Computed values

Within HISS, monoclinic ordered Hf0.5Ti0.5Au [C2/m] (+3.6% uniaxial strain along [100], other dimensions held) is found to have an electronic density of states near the Fermi level (within about 0.2 eV) of 0.305 states/eV per atom, a spin polarisation near the Fermi level of -6.80 % and a highest spin magnetic moment among all atomic sites of 1.404 Bohr magnetons.
Within r²SCAN, hexagonal ScPdZn [P-62m] is found to have a volume-specific absorption cross-section σ_abs/V of a small sphere in H₂O (400–700 nm) of 21 μm²/μm³ and a volume-specific absorption cross-section σ_abs/V of a small sphere in H₂O (700–1350 nm) of 5.6 μm²/μm³.
Hole carriers in hexagonal TbAuSn [P63mc] was studied in r2SCAN+SOC (remark: The undoped crystal's own electrons and holes change the coefficient by 10 μV/K or more up to 10²⁰ per cm³ at 300 K, up to 10²⁰ at 600 K and up to 10²⁰ at 900 K, and the second set's often at heavier doping and lower temperature too. Those values, of which some even have their sign reversed, hang on the overlap, and on giving electrons and holes the same relaxation time. r2SCAN can close a real gap. In the DFT code and without spin-orbit coupling, HSE06 gives these bands no gap), where its (S²σ/τ)_max at T = 300 K equals 0.61 ×10¹⁰ W/(m K² s), its (S²σ/τ)_max at T = 600 K equals 1.4 ×10¹⁰ W/(m K² s) and its (S²σ/τ)_max at T = 900 K equals 3.2 ×10¹⁰ W/(m K² s).
monoclinic NaAgZn2Cl6 [C2/c] was studied in r2SCAN+rVV10, where its minimum zinc–chlorine bond distance d_min equals 2.22 Å, its minimum silver–chlorine bond distance d_min equals 2.67 Å and its minimum sodium–chlorine bond distance d_min equals 2.72 Å.
Within r²SCAN, orthorhombic BeTaTe [Cmcm] is found to have a D_calc of 9.05 g/cm³, an E_hull (compound itself excluded from the hull) of 87 meV/atom, an E_coh per atom of 4.99 eV atom⁻¹ and a DOS at the Fermi level of 0.42 per eV per atom.
Within r²SCAN, rhombohedral Y2MoRu3 [R-3m] is found to have an electric field gradient V_zz at Ru of 5.18 ×10²¹ V/m², an EFG asymmetry (Ru) of 0.16, a Ru quadrupolar coupling magnitude of 57.6 MHz and a highest-frequency Ru NQR line of 17.2 MHz.
Within r2SCAN+rVV10, rhombohedral RbLuO2 (10-11) on top of tetragonal SeO2 (100) is found to have a work of separation of 0.73 J/m2, a minimum atom–atom distance between film and substrate of 1.72 Å and an interface dipole (ID) of -4.11 eV.
amorphous C57Si28O10H5 at 2.458 g/cm³ was studied in r2SCAN+rVV10 (remark: a learned potential made the glass), where its constant-volume specific heat (harmonic approximation, 100 K) equals 0.201 kJ/(kg K), its constant-volume specific heat (harmonic approximation, 150 K) equals 0.365 kJ/(kg K), its constant-volume specific heat (harmonic approximation, 200 K) equals 0.518 kJ/(kg K), its constant-volume specific heat (harmonic approximation, 250 K) equals 0.653 kJ/(kg K), its constant-volume specific heat (harmonic approximation, 300 K) equals 0.770 kJ/(kg K) and its constant-volume specific heat (harmonic approximation, 400 K) equals 0.956 kJ/(kg K).
Within PBEsol, Mo2TaNbC4 [Pmmm] is found to have a ΔE_f of -0.29 eV atom⁻¹.
Tl2TiF6 [P-3m1] was studied in r²SCAN, where its Froehlich coupling parameter of the electron polaron equals 18.8 and its average longitudinal optical (LO) phonon energy equals 29 meV.
Ce2Co7B3 [P6/mmm] was studied in r²SCAN, where its μ_0M_s equals 0.32 T.
tetragonal SrCa2Mg [P4mm] was studied in r²SCAN, where its plasma frequency ω_p equals 4.10 eV, its RMS Fermi velocity equals 5.15 ×10⁵ m/s, its interconnect figure of merit ρλ equals 16.3 ×10⁻¹⁶ Ω m², its minimum plasma frequency equals 4.05 eV, its maximum plasma energy ħω_p equals 4.20 eV and its ρ_0λ along the best axis equals 15.2 ×10⁻¹⁶ Ω m².
A (100) slab of monoclinic Zr3Nb2N5 [C2/m] (18.4 Å film) was studied in HISS, where its electronic density of states near the Fermi level (within about 0.2 eV) equals 0.192 states/eV per atom.
Y4SiAs2Se [I-4m2] was studied in r²SCAN, where its ΔE_f equals -1.67 eV atom⁻¹.
cubic TaRuCoZn [F-43m] was studied in HSE06, where its longitudinal sound velocity v_l (polycrystalline) equals 5.745 km/s, its speed of sound (shear waves, polycrystal) equals 3.214 km/s and its Debye temperature from elastic constants equals 446.8 K.
Within r²SCAN, monoclinic Li3PaU2S6 [C2/m] is found to have a protactinium 6d density of states at the Fermi energy per eV per protactinium atom of 0.11, a protactinium 5f density of states at the Fermi energy per eV per protactinium atom of 1.18, a uranium 6d density of states at the Fermi energy per eV per uranium atom of 0.33, a uranium 5f density of states at the Fermi energy per eV per uranium atom of 0.37 and a sulfur 3p density of states at the Fermi energy per eV per sulfur atom of 0.041.
tetragonal Hg2GeSiAs4 [I-4] (at 600 K) was studied in r2SCAN+rVV10, where its frequency below which phonons contribute 50% of κ_L in 100 nm grains equals 44 cm-1 and its frequency below which phonons contribute 90% of κ_L in 100 nm grains equals 113 cm-1.
Within r²SCAN, monoclinic La2PtZn [P21/m] is found to have an electric field gradient V_zz at Zn of 5.57 ×10²¹ V/m², an EFG asymmetry (Zn) of 0.22, a Zn quadrupolar coupling magnitude of 16.4 MHz and a highest-frequency Zn NQR line of 4.88 MHz.
Sr2NpZrS6 [P21/c] was studied in r2SCAN+rVV10, where its electron DOS mass m_de equals 9.8 m₀, its effective density of states at the conduction band edge at 300 K equals 7.7e+20 cm⁻³, its energy distance to the next-lowest conduction band with the same spin orientation equals 0.00 eV, its effective mass of a hole (m*_h) equals 3.0 m₀, its valence band DOS mass equals 3.1 m₀ and its valence band effective density of states N_v at 300 K equals 1.4e+20 cm⁻³.
Within r²SCAN, hexagonal Zr4PN2S [P-6m2] is found to have a shear modulus of elasticity of 108 GPa, an E-modulus of 272 GPa, a negative ratio of transverse to axial strain of 0.25, a D_calc of 6.28 g/cm³, a bulk modulus of 184 GPa and a universal anisotropic index of 0.26.
Within r²SCAN, hexagonal Mg6NiAg2 [P-62m] is found to have a reflectance at 450 nm of 78 %, a reflectance at 550 nm of 74 %, a reflectance at 633 nm of 71 % and a reflectance at 650 nm of 72 %.
Within r²SCAN, HfPdGe [P21/m] is found to have a shear modulus of elasticity of 82.6 GPa, an E-modulus of 213 GPa, a negative ratio of transverse to axial strain of 0.29, a D_calc of 11.8 g/cm³, a bulk modulus of 169 GPa and a universal anisotropic index of 0.11.
Fe3CrSb2(PO4)6 [R3] was studied in r2SCAN+U, where its ΔE_f equals -2.18 eV atom⁻¹.
Within r²SCAN, Zr10AuBi6 [P-31m] is found to have an ε_2 at 0.5 eV excluding the intraband (Drude) term of 71, an ε_2 at 0.75 eV excluding the intraband (Drude) term of 43, an ε_2 at 1 eV excluding the intraband (Drude) term of 35, an ε_2 at 1.25 eV excluding the intraband (Drude) term of 30, an ε_2 at 1.5 eV excluding the intraband (Drude) term of 23 and an ε_2 at 2 eV excluding the intraband (Drude) term of 17.
Within PBEsol, orthorhombic TaNi2 [Cmcm] (on the lattice of TaPt2) is found to have a computed E_g of 0.00 eV.
orthorhombic Li2MgSiS4 [Pmn21] was studied in HSE06, where its atomic volume equals 20.2 Å^3/atom.
orthorhombic LaSnBi [Cmcm] was studied in r2SCAN+rVV10, where its resistivity–mean free path product along the worst axis equals 92.4 ×10⁻¹⁶ Ω m².
tetragonal AuInSn [P4/nmm] was studied in AM05, where its atomic volume equals 22.5 Å^3/atom.
Within r²SCAN, orthorhombic MnTaV2O8 [Cmmm] is found to have an energy above the convex hull of 37 meV/atom, an E_coh per atom of 6.24 eV atom⁻¹, a D_calc of 6.23 g/cm³ and a formation energy per atom including spin-orbit coupling of -2.636 eV atom⁻¹.
Within r²SCAN, tetragonal WRh4Pt4 [I4/mmm] is found to have an EFG asymmetry (W) of 0.00.
Tm-123 (Tm-123) was studied in r²SCAN, where its elastic constant C44 equals 57.0 GPa, its elastic constant C55 equals 46.9 GPa and its elastic constant C66 equals 101 GPa.
Within r2SCAN+U, Ruddlesden-Popper Sr2FeO4 (remark: the magnetic order is undecided) is found to have a site magnetic moment (max.) of 3.48 Bohr magnetons, a μ_0M_s of 0.50 T, a spin polarization ratio at the Fermi energy (absolute value) of 100 % and an energy of the lowest non-ferromagnetic order relative to the ferromagnetic state of 3 meV per magnetic atom. Experiment gives it an ordered moment of 2.65 μB (for Fe, 1.8 K, neutron powder diffraction).